orthorhombic Ru5Ta6Ti in Cmmm, #65 by DFT-r2SCAN => product of resistivity and electron mean free path along the least favourable axis 21.8 ×10⁻¹⁶ Ω m²
quaternary Heusler CoCrFeGa by DFT-r2SCAN => μ_0M_s 0.48 T, Fermi-level spin polarization 71 % [experimental value: saturation moment per atom 0.5175 μB (cubic quaternary Heusler, LiMgPdSn type, 8 K, magnetisation isotherm)]
rhombohedral Cd3S2Se2Sn in R3m, #160 by DFT-HSE06 (remark: doubtful) => calculated band gap 0.23 eV
corundum-type In2O3 in R-3c, #167 by DFT-r2SCAN => incompressibility 176 GPa [experimental value: bulk modulus 215.1 GPa (hexagonal)]